Computed values

Compound & Symmetry & Case & Theory & Remark & Formation energy [eV per atom] & experiment \\
\hline
scheelite-type SrMoO4 & I41/a & - & r2SCAN+rVV10 & - & -2.8 & formation enthalpy -1548 kJ/mol (powder, 298.15 K, solution calorimetry) \\
cubic lead fluoride & - & - & rVV10 & - & -2.5 & formation enthalpy -161.6 kcal/mol, or -2.336 eV/atom (β, 298 K) \\
alpha-cobalt orthosilicate & - & - & r2SCAN+U & - & -2.1 & formation enthalpy -353 kcal/mol, or -2.19 eV/atom (single crystal, 298 K) \\
12R-Rb$_{2}$LiFeF$_{6}$ & R-3m & - & r2SCAN+U & - & -3.0 & - \\
AuAg$_{3}$In$_{2}$ & Pm & - & HSE06 & - & -0.1 & - \\
In$_{3}$YSb$_{2}$S$_{6}$ & Cm & - & MACE-MPA-0 (machine-learned potential) & - & -0.6 & - \\
V$_{2}$Mn$_{3}$Al & P4/mmm & - & r2SCAN+rVV10 & doubtful & -0.3 & - \\
Ge3Te2Se & C2/m & - & r2SCAN+rVV10 & - & -0.1 & - \\
Mg2SeS & P-4m2 & - & HSEsol & - & -1.5 & - \\
M'-ytterbium tantalate & - & - & r²SCAN & - & -3.4 & - \\
KRbBr$_{2}$F$_{2}$ & Cmmm & 1 + 1 superlattice & r²SCAN & - & -2.0 & - \\
hexagonal tantalum diboride & - & - & LDA & - & -0.7 & formation enthalpy -188.7 kJ/mol (298 K, fluorine bomb calorimetry) \\
Ba$_{2}$CrSe$_{3}$ & Pnma & - & r2SCAN+rVV10 & - & -1.8 & - \\
FeScAlCrTe$_{6}$ & Cm & - & r2SCAN+rVV10 & - & -0.6 & - \\
W2S5 & P1 & - & r2SCAN+rVV10 & - & -0.8 & - \\
Ca5Zn7Mo6O30 & P1 & - & r²SCAN & - & -2.3 & - \\